DFT results

Formula  Space group  Method  Remark  Result  experimental value
C₈N₄S₂  Imm2, orthorhombic  r2SCAN+rVV10  -  crystal density 1.46 g/cm³; energy relative to the most stable decomposition products 607 meV per atom; cohesive energy (E_coh) 5.62 eV atom⁻¹  -
HfBa₂O₄  Pnma, orthorhombic  DFT-r2SCAN  -  volume per atom 21.4 A^3/atom  -
MnTiB₄  P6/mmm, hexagonal  DFT-r2SCAN  the magnetic order is undecided  net magnetization 0.47 Bohr magnetons per atom  -
KBSe₂  C2/c, monoclinic  r2SCAN+rVV10  -  crystal density 3.51 g/cm³; energy relative to the most stable decomposition products 42 meV per atom; cohesive energy (E_coh) 3.87 eV atom⁻¹  -
B3 zinc oxide  -  DFT-PBEsol  -  volume per atom 11.8 A^3/atom  ZnO (P63mc): volume = 11.90 Å³/atom (293 K, diffraction)
SbAsO₄  P2₁/c, monoclinic  DFT-r2SCAN  -  ΔEf -1.32 eV atom⁻¹  -
TaNbN  P4/nmm  PET-OMAD-S (machine-learned potential)  -  lowest optical phonon frequency at Γ (imaginary shown as negative) 97.63 cm-1  -
Al₄Te₃SBr₄  P1, triclinic  DFT-HSE06  -  computed E_gap 4.04 eV  -
AgLuCaTe₃  R3m, rhombohedral  DFT-r2SCAN  -  energy relative to the most stable decomposition products 35 meV per atom  -
CdFe₇N₂  P4/mmm, tetragonal  DFT-r2SCAN  -  crystal density 7.67 g/cm³; energy relative to the most stable decomposition products 60 meV per atom; cohesive energy (E_coh) 4.34 eV atom⁻¹; DOS at the Fermi level 0.52 per eV per atom  -
cubic Laves phase Au₂Na  -  DFT (LDA)  without LO-TO splitting  highest-frequency Γ mode without LO–TO splitting 226 cm-1  -
CsFe(CO3)2  P-3  DFT-r2SCAN  -  highest magnetic moment on any atom 3.95 Bohr magnetons; μ_0M_s 0.00 T; energy of the lowest non-ferromagnetic order relative to the ferromagnetic state -27.3 meV per magnetic atom  -